At the r²SCAN+U level, Na5Co7F24 [P-1] shows a density of 3.70 g/cm³ and an energy above competing phases of 7 meV/atom.
At the r²SCAN+rVV10 level, LaBi2O4I [No. 123] shows a density of 8.05 g/cm³, an energy above competing phases of -66 meV/atom and a cohesive energy of 4.88 eV/atom.
At the DFT-r2SCAN level, Nb6RhAu [No. 200] shows a net moment of 0.00 μB/atom.
At the DFT-PBEsol level, Ti [Fm-3m] shows a phonon-limited resistivity at 300 K of 36.1 μΩ cm. As measured, Ti (A3, P63/mmc) has a resistivity of 43.5 μΩ cm (273 K).
At the LDA (VWN) level, 2H-SnS2 [P-3m1] (-1.5% biaxial strain in the (0001) plane, other dimensions held) shows a hole mass (harmonic mean over directions) of 0.757 m_e.
At the r²SCAN+rVV10 level, Li4Ni3Mn3O10 [P-1] shows a density of 5.09 g/cm³, an energy above competing phases of 25 meV/atom and a cohesive energy of 4.93 eV/atom.
At the DFT-HSE06 level, Ba3NbAs3O [Pnma] shows a calculated least direct gap of 1.65 eV.
At the DFT-PBEsol level, LaAgSb2 [No. 129] (pressurized to 8 GPa) shows a change in volume of -8.934 %.
According to G0W0 from r²SCAN (with r²SCAN's spin-orbit coupling added), CsTl3F4 [No. 8] has a calculated least direct gap by G0W0 with spin-orbit coupling of 5.43 eV and a calculated excess of the least direct gap over the band gap by G0W0 with spin-orbit coupling of 0.03 eV.
According to PET-OMAD-S (machine-learned potential), Al2SbAs [No. 115] has a volume of 25.9 Å³/atom.
At the DFT-r2SCAN level, Lu2(CN2)3 [No. 12] (remark: without LO-TO splitting) shows a top optical phonon of 2092 cm-1. As measured, Lu2(CN2)3 (R-3c) has a highest zone-centre phonon of 2080 cm⁻¹ (infrared).
According to DFT-r2SCAN, Ba2(O2)F2 [C2/m] (gap: HSE06, wavelength: 589, thickness: 500) has a calculated Kane energy of the transition across the least direct gap of 0.00 eV.
At the DFT-r2SCAN level, CaPdAl [No. 57] shows an energy of formation of -0.76 eV/atom.
According to r²SCAN+rVV10, SbSeI [No. 156] has a volume of 32.8 Å³/atom. Experiment gives SbSeI (Pnma) a volume of 31.15 Å³/atom (diffraction).
At the vdW-DF3-opt2 level, AgCd2NbF6 [R-3] shows a density of 5.74 g/cm³, an energy above competing phases of 46 meV/atom and a states at Fermi level of 0.09 per eV per atom.
According to GW (G0W0 from PBE), Sc3AlN4 [No. 156] (in the Ga3AlN4 lattice) has a calculated band gap of 4.25 eV.